Calculated properties

formula, symmetry, case, functional, result, experiment
monoclinic CsBiCuCl6, "C2, No. 5", -, r2SCAN+U+rVV10, volume 33.0 Å³ per atom, -
tetragonal Hf2FeCo, "P4/mmm, No. 123", -, r2SCAN meta-GGA, site moments (Hf) -0.27 μB; site moments (Fe) 1.18 μB; site moments (Co) 1.28 μB, -
tetragonal Rh6PdPt2, "P4_2/mnm, No. 136", -, r2SCAN meta-GGA, plasma frequency 5.97 eV; rms Fermi velocity 3.50 ×10⁵ m/s; resistivity times mean free path 5.31 ×10⁻¹⁶ Ω m²; lowest plasma frequency 5.93 eV; highest plasma frequency 6.05 eV; resistivity times mean free path along best axis 5.16 ×10⁻¹⁶ Ω m², -
"AlAs (110) [F-43m] on a Ga2AsP (112) [P-4m2] [zincblende (110)] substrate, fit 2", -, -, r2SCAN+rVV10, work of separation 1.94 J/m²; shortest distance across 2.37 Å; interface dipole -0.11 eV, -
MoTeS on WSe2, -, -, r2SCAN+rVV10, binding energy 17.75 meV/Å²; spacing 3.421 Å; interface dipole 0.108 eV, -
tetragonal Ba2SnZr3O9, "P4/mmm, No. 123", on the lattice of Pb2SnZr3O9, PBE0@PBE, theoretical smallest direct gap 5.045 eV, -
Ag3SbO4, P4122, (110) surface, r2SCAN meta-GGA, surface energy 0.69 J/m², -
marshite (CuI), -, -, DFT (PBEsol), volume 26.2 Å³ per atom, volume = 27.74 Å³/atom (diffraction)
orthorhombic BaGeO3, -, "neutral Ba vacancy (V_Ba), Ba-rich", r2SCAN meta-GGA, defect formation energy 11.09 eV, -
"ZnTe (111)A [F-43m] on a MoS2 (0001) [P6_3/mmc] substrate, fit 2", -, -, r2SCAN+rVV10, work of separation 0.320 J/m²; shortest distance across 3.14 Å; interface dipole 0.000942 eV, -
monoclinic Au2AgTe4, "C2/c, No. 15", "neutral native Au interstitial (Au_i), 28-atom cell", HSE06 hybrid DFT, density of states within about 0.4 eV of the Fermi level 0.309 states/eV per atom, -
NbV3Te8, Cm, -, r2SCAN+rVV10, volume 27.0 Å³ per atom, -
trigonal TaNbGaB, "P-3m1, No. 164", -, r2SCAN meta-GGA, "electrons per atom (filled shells, Ga 4p) 2.1; band centre from the Fermi level (filled shells, Ga 4p) -2.68 eV; electrons per atom (filled shells, B 2p) 2.5; band centre from the Fermi level (filled shells, B 2p) -3.12 eV", -
orthorhombic TiPd6Au5, "Cmmm, No. 65", -, r2SCAN meta-GGA, unscreened plasma energy of free electrons 4.37 eV; least unscreened plasma energy over polarisations 4.21 eV; lowest plasmon 23.50 eV; plasmonic quality −ε1/ε2 at 633 nm 0.38; sunlight absorbed by an opaque piece 34 %; daylight through a 10 nm film 18 %, -
orthorhombic Sr2LaAu3, "Cmmm, No. 65", -, r2SCAN meta-GGA, colour CIELAB (L*) 81; colour CIELAB (a*) -7; colour CIELAB (b*) 46; colour CIELAB (C*) 47, -
rhombohedral Fr2RbVF6, "R-3m, No. 166", -, r2SCAN+U, magnetisation 0.12 T, -